DFT-r2SCAN gives Fe2Pt3Al [Cmmm, orthorhombic] a shear modulus of 92.2 GPa, a Young's modulus of 242 GPa, a Poisson ratio of 0.31, a density of 14.3 g/cm³, a hydrostatic bulk modulus of 212 GPa and a universal anisotropy index of 0.44.
r2SCAN+rVV10 gives SrCaP2 [P-62m] (at 300 K) a frequency below which heat is carried (50%) of 62 cm-1 and a frequency below which heat is carried (90%) of 165 cm-1.
DFT-r2SCAN predicts that ZnIn2Ga9 [P4/mmm, tetragonal] has a density of 6.56 g/cm³.
DFT-r2SCAN gives ReBe22 [Fd-3m, cubic] a mean phonon frequency (Re) of 160 cm-1 and a mean phonon frequency (Be) of 509 cm-1.
r2SCAN+U+rVV10 gives HgFe2Cl8 [C2/m] a field gradient Vzz (Fe) of -4.86 ×10²¹ V/m² and a field gradient's asymmetry (Fe) of 0.50.
DFT-r2SCAN predicts that Mn2RuRh [P4/mmm, tetragonal] has an electrons per atom (filled shells, Mn 3d) of 5.5, a band centre from the Fermi level (filled shells, Mn 3d) of -2.80 eV, an electrons per atom (filled shells, Ru 4d) of 7.4, a band centre from the Fermi level (filled shells, Ru 4d) of -2.74 eV, an electrons per atom (filled shells, Rh 4d) of 8.4 and a band centre from the Fermi level (filled shells, Rh 4d) of -2.75 eV.
DFT-PBEsol predicts that TbTi2Ga4 [I4/mmm, tetragonal] has a density of 7.37 g/cm³, an energy above competing phases of 16 meV/atom and a states at Fermi level of 0.77 per eV per atom.
DFT-r2SCAN predicts that LiCoPO4 [C2/c] has a largest spin moment on one atom of 2.653 μB. In the lab, LiCoPO4 (olivine, Pnma) shows an ordered moment of 3.35 μB (for Co).
r2SCAN+rVV10 predicts that RbSiAsS4 [P21/m] has a field gradient Vzz (As) of -13.8 ×10²¹ V/m², a field gradient's asymmetry (As) of 0.16, a quadrupole coupling size (As) of 104 MHz and a highest NQR line (As) of 52.1 MHz.
DFT-r2SCAN gives LaAsS3 [Pna2_1, orthorhombic] (remark: signs depend on the cell's orientation) a piezoelectric strain coefficient (d15) of -14.0 pC/N, a piezoelectric strain coefficient (d24) of -26.9 pC/N, a piezoelectric strain coefficient (d31) of 6.4 pC/N, a piezoelectric strain coefficient (d32) of -5.8 pC/N and a piezoelectric strain coefficient (d33) of -3.2 pC/N.
DFT-r2SCAN predicts that the (N_O + Mg_In) complex in bixbyite In2O3 has a binding energy (positive if they attract) (Mg_In(-1) + N_O(+3) → Mg_In–N_O(+2)) of 2.26 eV, a binding energy (positive if they attract) (Mg_In(-1) + N_O(+2) → Mg_In–N_O(+1)) of 1.57 eV and a binding energy (positive if they attract) (Mg_In(-1) + N_O(0) → Mg_In–N_O(-1)) of -0.13 eV.
DFT-r2SCAN predicts that MoSi4C5 [R3m] (+0.5% biaxial strain in the (0001) plane) has a strain normal to the (0001) plane of -0.122 %.
DFT-r2SCAN predicts that Ag5Zn2Ga5 [C2/m, monoclinic] has a states at the Fermi level per eV per atom of its element (Ag 4d) of 0.051, a states at the Fermi level per eV per atom of its element (Zn 3d) of 0.009, a states at the Fermi level per eV per atom of its element (Ga 4s) of 0.076 and a states at the Fermi level per eV per atom of its element (Ga 4p) of 0.36.
DFT-r2SCAN predicts that CaHgO2 [R-3m, rhombohedral] has a volume of 17.2 Å³/atom.
DFT-r2SCAN gives YZrPd2 [Amm2, orthorhombic] a permittivity at 633 nm (ε1) of -1.0 and a permittivity at 633 nm (ε2) of 19.
DFT-r2SCAN predicts that Pb [Fm-3m, cubic] has a superconducting temperature at other mu star (0.10) of 7.5 K and a superconducting temperature at other mu star (0.16) of 6.0 K.